formula & symmetry & case & functional & remark & calculated energy gap [eV] & experimental value \\
\hline
monoclinic Ca3Ni2Ga4 & C2/m & - & HSE & - & 0.00 & - \\
tetragonal Sr3PbCl8 & I4/mmm & - & HSE & - & 5.42 & - \\
monoclinic C13H11ClO3 & P21 & - & HSE & - & 3.15 & - \\
Rb2GeS3 & C2/m & - & r2SCAN+rVV10 & - & 2.63 & - \\
hexagonal BaCaOSe & P63mc & - & HSE & - & 3.92 & - \\
cubic Ta2NbRu & Fm-3m & - & DFT-LDA & - & 0.00 & - \\
tetragonal NaBrF4 (sodium tetrafluorobromate) & I4/mcm & - & HSE & - & 4.85 & - \\
tetragonal Ag2NiF6 & P42/mnm & - & HSE & - & 1.37 & - \\
trigonal Hf3C2N & P-3m1 & +5.4% shear strain between [0001] and [1-100] & HSE & - & 0.00 & - \\
CsNpO2(CO3) & P63/mmc & - & HSE & - & 4.05 & - \\
Cd2HgSe3 & Cc & -0.75% biaxial strain in the (001) plane & r²SCAN & - & 0.44 & - \\
monoclinic C2H4NaO6P & P2/c & - & HSE & - & 6.96 & - \\
monoclinic CsNa2(CO3)2 & C2/m & - & HSE & - & 0.00 & - \\
monoclinic Bi2TeO5 & P21/c & - & HSE & - & 3.13 & Bi2TeO5 (Aem2): band gap 3.21 eV \\
orthorhombic Sc4In3Se & Cmmm & on the lattice of Sc4In3Te & v2-sregTM & - & 0.00 & - \\
orthorhombic Cl (chlorine) & Pbca & - & r2SCAN+rVV10 & doubtful: it relaxed to a cell whose proportions differ from the given one's by over 8% & 2.35 & - \\
Sr2MgSnO5 & Cmc21 & - & HSE & - & 3.79 & - \\
Ba2GeTe5 & Pnma & - & HSE & - & 0.22 & - \\
monoclinic AgMg2InS4 & Cm & - & HSE & - & 1.70 & - \\
monoclinic C11H17NO5 & P21 & - & r2SCAN+rVV10 & - & 3.71 & - \\
orthorhombic Cs2MnS2 & Ibam & - & HSE & - & 3.53 & - \\
triclinic C6H4ClNO2 & P-1 & at 1.5 GPa & HSE06+D3 & - & 4.39 & - \\
trigonal PaPuVO6 & P-31c & - & r²SCAN & - & 0.16 & - \\
tetragonal BaPdSi3 & I4mm & - & GGA-PBEsol & - & 0.00 & - \\
ZrPTe & Immm & - & HSE & - & 0.00 & - \\
tetragonal LaZr2Zn & P4/mmm & - & DFT-LDA & - & 0.00 & - \\
tetragonal Ba2PaZrO6 & P4/mmm & - & HSE & - & 0.00 & - \\
tetragonal Ag3CuAl3(110) & I4mm & 8.4 Å film & r²SCAN & - & 0.00 & - \\
Ra2BaIrO6 & C2/m & - & r²SCAN & - & 0.83 & - \\
Ti2S3Se & P-3m1 & on the lattice of Hf2S3Se & optB88-vdW & doubtful: the gap is so narrow that the bands may be crossed or inverted & 0.12 & - \\
orthorhombic Bi4O4Se3 & Amm2 & - & GW (G0W0 from r2SCAN) & - & 1.38 & - \\
hexagonal CuCNS & P63mc & +0.5% biaxial strain in the (10-10) plane & GGA-PBEsol & - & 1.85 & unstrained CuCNS (P63mc): band gap 3.6 eV \\